Compound & Symmetry & Theory & E_f [eV per atom] & experiment \\
\hline
GaS (gallium monosulfide) & P-6m2 & PBE+D3(BJ) & -0.73 & GaS (P63/mmc): formation enthalpy = -210 kJ/mol (298 K, thermochemical tables) \\
Sc2NF2 & P-3m1 & GGA-PBE & -2.87 & - \\
HgV2O6 (mercury(II) metavanadate) & C2/m & r²SCAN+rVV10 & -2.10 & - \\
BaSn(BO3)2 & P312 & r2SCAN meta-GGA & -2.53 & - \\
NaAgF3 & Cc & HSE06 hybrid DFT & -1.84 & - \\
Ge5Te2I2 & P-3m1 & r²SCAN+rVV10 & -0.03 & - \\
RbCuS & Pnma & r²SCAN+rVV10 & -0.83 & - \\
InSbNAs & P3m1 & DFT-LDA & 0.24 & - \\